Computed values

monoclinic BiBO3 (bismuth orthoborate) (#14) was studied in r2SCAN, quasi-harmonic to first order, at constant pressure, with the electrons' part, if any, where its heat capacity at constant pressure at 300 K by r2SCAN equals 84.5 J/(mol K).
orthorhombic ScNiZn (#63) was studied in r2SCAN, quasi-harmonic to first order, at constant pressure, with the electrons' part, if any, where its heat capacity at constant pressure at 300 K by r2SCAN equals 72.9 J/(mol K).
trigonal Ti2VC3 (#164) was studied in r2SCAN, quasi-harmonic to first order, at constant pressure, with the electrons' part, if any, where its heat capacity at constant pressure at 300 K by r2SCAN equals 105.6 J/(mol K).
hexagonal Ti3AlC2 (titanium aluminum carbide 312) (#194) was studied in r2SCAN, quasi-harmonic to first order, at constant pressure, with the electrons' part, if any, where its heat capacity at constant pressure at 300 K by r2SCAN equals 113.4 J/(mol K).
ScSbO4 (P21/c) was studied in r2SCAN, quasi-harmonic to first order, at constant pressure, with the electrons' part, if any, where its heat capacity at constant pressure at 300 K by r2SCAN equals 111.0 J/(mol K).
tetragonal LaC2 (I4/mmm) was studied in r2SCAN, quasi-harmonic to first order, at constant pressure, with the electrons' part, if any, where its heat capacity at constant pressure at 300 K by r2SCAN equals 60.0 J/(mol K).
tetragonal CaY2Al6 (#141) was studied in r2SCAN, quasi-harmonic to first order, at constant pressure, with the electrons' part, if any, where its heat capacity at constant pressure at 300 K by r2SCAN equals 212.4 J/(mol K).
LuScO3 (R-3) was studied in r2SCAN, quasi-harmonic to first order, at constant pressure, with the electrons' part, if any, where its heat capacity at constant pressure at 300 K by r2SCAN equals 99.5 J/(mol K).
Within r2SCAN, quasi-harmonic to first order, at constant pressure, with the electrons' part, if any, cubic Co3NiSi8 (#221) is found to have a heat capacity at constant pressure at 300 K by r2SCAN of 257 J/(mol K).
Within r2SCAN+rVV10, quasi-harmonic to first order, at constant pressure, with the electrons' part, if any, NiAs-type titanium monoantimonide (TiSb) (#194) is found to have a heat capacity at constant pressure at 300 K by r2SCAN of 48.4 J/(mol K).
Within r2SCAN, quasi-harmonic to first order, at constant pressure, with the electrons' part, if any, K4Si23 (Pm-3n) is found to have a heat capacity at constant pressure at 300 K by r2SCAN of 589 J/(mol K). Experimentally, it has a heat capacity of 1159.6 J/(mol K) for K8Si46 (type-I clathrate, 298 K).
trigonal La2MoO6 (#147) was studied in r2SCAN, quasi-harmonic to first order, at constant pressure, with the electrons' part, if any, where its heat capacity at constant pressure at 300 K by r2SCAN equals 183.6 J/(mol K).
Within r2SCAN, quasi-harmonic to first order, at constant pressure, with the electrons' part, if any, Y3SnC (Pm-3m) is found to have a heat capacity at constant pressure at 300 K by r2SCAN of 116.5 J/(mol K).
trigonal FeGaTeO6 (#163) was studied in r2SCAN, quasi-harmonic to first order, at constant pressure, with the electrons' part, if any, where its heat capacity at constant pressure at 300 K by r2SCAN equals 166.5 J/(mol K).
beta-strontium orthosilicate (Sr2SiO4) (#14) was studied in r2SCAN, quasi-harmonic to first order, at constant pressure, with the electrons' part, if any, where its heat capacity at constant pressure at 300 K by r2SCAN equals 133.0 J/(mol K). As measured, Sr2SiO4 (P21/c) has a heat capacity of 134.3 J/(mol K) (298.15 K, evaluated compilation).
Within r2SCAN, quasi-harmonic to first order, at constant pressure, with the electrons' part, if any, Ti3MnB8 (P6/mmm) is found to have a heat capacity at constant pressure at 300 K by r2SCAN of 181 J/(mol K).
Within r2SCAN, quasi-harmonic to first order, at constant pressure, with the electrons' part, if any, tetragonal Be2SiO4 (beryllium silicate) (#82) is found to have a heat capacity at constant pressure at 300 K by r2SCAN of 95.2 J/(mol K). When Be2SiO4 (phenacite, R-3) is measured, the heat capacity is 95.2 J/(mol K).
triclinic Si3PON5 (#1) was studied in r2SCAN, quasi-harmonic to first order, at constant pressure, with the electrons' part, if any, where its heat capacity at constant pressure at 300 K by r2SCAN equals 134 J/(mol K).
magnesiochromite (magnesium chromite) (MgCr2O4) was studied in r2SCAN, quasi-harmonic to first order, at constant pressure, with the electrons' part, if any, where its heat capacity at constant pressure at 300 K by r2SCAN equals 125.3 J/(mol K). In the lab, it shows a heat capacity of 127 J/(mol K) (298 K).
SrNb2O6 (P21/c) was studied in r2SCAN, quasi-harmonic to first order, at constant pressure, with the electrons' part, if any, where its heat capacity at constant pressure at 300 K by r2SCAN equals 172.8 J/(mol K). Experiment gives it a heat capacity of 170.2 J/(mol K) (298.15 K).
cubic CaTh3N4 (#221) was studied in r2SCAN+rVV10, quasi-harmonic to first order, at constant pressure, with the electrons' part, if any, where its heat capacity at constant pressure at 300 K by r2SCAN equals 179.2 J/(mol K).
Within r2SCAN, quasi-harmonic to first order, at constant pressure, with the electrons' part, if any, cubic Lu3Ga2Al3O12 (#230) is found to have a heat capacity at constant pressure at 300 K by r2SCAN of 366 J/(mol K).
NiS2 (P-3m1) was studied in r2SCAN+rVV10, quasi-harmonic to first order, at constant pressure, with the electrons' part, if any, where its heat capacity at constant pressure at 300 K by r2SCAN equals 66.3 J/(mol K). In experiments on NiS2 (Pa-3), the heat capacity is 70.6 J/(mol K) (298 K).
tetragonal Nb2Rh (#136) was studied in r2SCAN, quasi-harmonic to first order, at constant pressure, with the electrons' part, if any, where its heat capacity at constant pressure at 300 K by r2SCAN equals 73.8 J/(mol K).